At the r²SCAN level, VFeNi2 (Pmmm) shows a density of 8.21 g/cm³, an energy above competing phases of 54 meV/atom, a cohesive energy of 4.79 eV/atom and a states at Fermi level of 0.52 per eV per atom.
According to r²SCAN, Zr3Co4Sn (I41/amd) has a density of 8.11 g/cm³, an energy above competing phases of 28 meV/atom, a cohesive energy of 5.24 eV/atom and a states at Fermi level of 0.25 per eV per atom.
At the GGA-PBEsol level, NbCuRhAl (P4mm) shows a formation energy of -0.45 eV per atom.
According to r²SCAN, AgBiO2 (P21/m) has a density of 8.09 g/cm³, an energy above competing phases of 13 meV/atom and a cohesive energy of 3.56 eV/atom.
According to r²SCAN+rVV10, Ba2AsH (P4/nmm) has a density of 5.14 g/cm³, an energy above competing phases of 17 meV/atom and a cohesive energy of 3.56 eV/atom.
At the AMSET in r²SCAN with spin-orbit coupling level, In2GeSiO6 (P312) (temperature: 300, carriers: holes, doping: 19) shows a mobility of holes at 300 K by AMSET of 46 cm²/(V s), a Seebeck coefficient with 10¹⁹ holes per cm³ at 300 K by AMSET of 283 μV/K and a peak power factor with holes at 300 K by AMSET of 10.3 μW/(cm K²).
According to r²SCAN+U, La4Fe3O12 (P-1) has a volume of 12.5 Å³ per atom.
At the GGA-PBE level, a (0 0 1)-oriented Ba3LaBi2 surface (Immm) shows a work function of 1.77 eV.
According to HSE, TlBiTe2 (R-3m) has a theoretical least direct gap of 0.76 eV.
Measurements on unstrained BN (F-43m) find a volume of 5.91 Å³/atom (diffraction). At the GFN1-xTB (tight binding) level, c-BN (-2% biaxial strain in the (110) plane) shows a volume of 5.7 Å³ per atom.
At the r²SCAN+rVV10 level, NaLiS (P4/nmm) shows a density of 2.00 g/cm³, an energy above competing phases of -16 meV/atom and a cohesive energy of 3.35 eV/atom.
At the HSE level, LaCuOTe (P4/nmm) shows a formation energy of -2.08 eV per atom.
At the r²SCAN+U+rVV10 level, Rb2CoCl5 (P4/mmm) shows a volume of 28.5 Å³ per atom.
According to r²SCAN, Li4ZnIrO6 (C2) has a density of 5.84 g/cm³ and a cohesive energy of 4.32 eV/atom.
At the r²SCAN+D4 level, BiAsTeSe2 (P21/c) shows a density of 6.40 g/cm³ and an energy above competing phases of 48 meV/atom.
At the r²SCAN level, LiAlF4 (Cccm) shows an electronic permittivity of 1.78.
According to r²SCAN+rVV10, K2CaSnTe4 (I-42m) has a formation energy of -1.08 eV per atom.
At the r²SCAN+rVV10 level, Sr2SbI (R-3m) shows a density of 4.48 g/cm³, an energy above competing phases of 9 meV/atom and a cohesive energy of 3.61 eV/atom.
At the PBE+D3(BJ) level, a sheet of 2H-TaS2 (P63/mmc) (3 layers) shows a cleavage energy of 0.55 J/m².
At the GGA-PBE level, In5GaP6 (P3m1) (-1.5% uniaxial strain along [0001]) shows a theoretical band gap of 0.57 eV.
At the r²SCAN+U level, Fe2V2O5F3 (Amm2) shows a formation energy of -2.34 eV per atom.
At the optB88-vdW level, a two-dimensional structure of Sb2S3 (R-3m) (3 layers) shows a cleavage energy of 0.42 J/m².
According to GGA-PBE, WN (P63/mmc) (on the lattice of NbN) has a theoretical band gap of 0.00 eV.
When GaN (hexagonal, P63mc) is measured, the bulk modulus is 188 GPa. At the r²SCAN level, GaN (P63/mmc) shows a bulk modulus of 165 GPa.